Simulation summary

zinc-blende CdS in F-43m, -3.6% biaxial strain in the (001) plane by revTPSS -> mean electron mass 0.13 m_e; vs experiment: unstrained CdS (phase not stated): electron mass 0.21 m_e (weighted average over directions)
Heusler ScPd2In in No. 225 by r²SCAN -> density 8.88 g/cm³, cohesive energy 4.54 eV/atom, states at Fermi level 0.48 per eV per atom
Cs2InF5 in No. 65 by r²SCAN (remark: without LO-TO splitting) -> top optical phonon 534 cm-1
SrAg2P2 in I4/mmm by r²SCAN -> energy of formation -0.5 eV/atom
Tl2PtBrCl3 in Amm2 by r2SCAN+rVV10 -> density 6.18 g/cm³, energy above competing phases 44 meV/atom, cohesive energy 3.22 eV/atom
GaAl3O6 in No. 146 by GGA-PBE -> theoretical widest gap near the Fermi level 4.575 eV, theoretical gap between filled and empty levels 4.575 eV; vs experiment: GaAl3O6 (alloy, R-3c): band gap 7.88 eV (film, XPS energy-loss onset)
Li2NiF5 in C2/m, double counting: following, kelvin: 600 by PBEsol+DMFT at 600 K with no U on the anions, paramagnetic -> paramagnet's gap by DMFT 0.0 eV, mass enhancement by DMFT 2.8, electronic heat capacity coefficient γ by DMFT, per formula unit 9.3 mJ/(mol K²), paramagnet's largest lasting local moment along one axis by DMFT 0.8 μB, largest instantaneous local moment along one axis by DMFT 1.33 μB
HgInGaSe4 in No. 82 by HSE06+D3 -> net moment 0.0 μB/atom
BaSi2 in No. 166 by PBEsol, at 300 K with vibrations -> volume at 300 K with vibrations by PBEsol 26.69 Å³ per atom; vs experiment: BaSi2 (P-3m1): volume 25.20 Å³/atom (diffraction)
DyHg in No. 221 by PET-OMat, Reuss's bound at 300 K, on a structure that the potential relaxed and DFT didn't -> Reuss bulk modulus at 300 K by a learned potential 60.4 GPa
CaRhH3 in No. 221 by r²SCAN -> phonon-limited resistivity at 300 K along the best direction in r2SCAN 1.93 μΩ cm, ratio of the highest to the lowest resistivity by direction in r2SCAN 1, phonon-limited resistivity at 77 K by Ziman's formula in r2SCAN 0.14 μΩ cm, rise of the phonon-limited resistivity with temperature at 300 K in r2SCAN 0.724 % per K, Drude lifetime of the electrons at 300 K in r2SCAN 66.2 fs, plasma energy in r2SCAN 6.19 eV
Mg6SSe4Te in No. 156 by GGA-PBE -> energy of formation -1.2 eV/atom
Ti3RhCu in No. 107 by r²SCAN -> density 6.87 g/cm³, energy above competing phases 67 meV/atom, cohesive energy 5.07 eV/atom, states at Fermi level 0.69 per eV per atom
KSeO2Cl in No. 11 by r²SCAN -> highest vibration at Γ, without the longitudinal shift 910 cm⁻¹, strongest Raman line between 120 and 400 cm⁻¹ 151 cm⁻¹, scattering efficiency of the strongest Raman line between 120 and 400 cm⁻¹ 5464.6 10⁻⁹ per cm and steradian, scattering efficiency of all the Raman lines between 120 and 400 cm⁻¹, longitudinal ones aside 6340.8 10⁻⁹ per cm and steradian, share of the strongest Raman line between 120 and 400 cm⁻¹ in the spectrum's area 17 %
CaPtH5 in No. 71 by r²SCAN -> energy of formation -0.5 eV/atom
wurtzite ZnO in P63mc by GGA-PBE -> volume 12 Å³/atom; vs experiment: volume 11.80 Å³/atom (diffraction)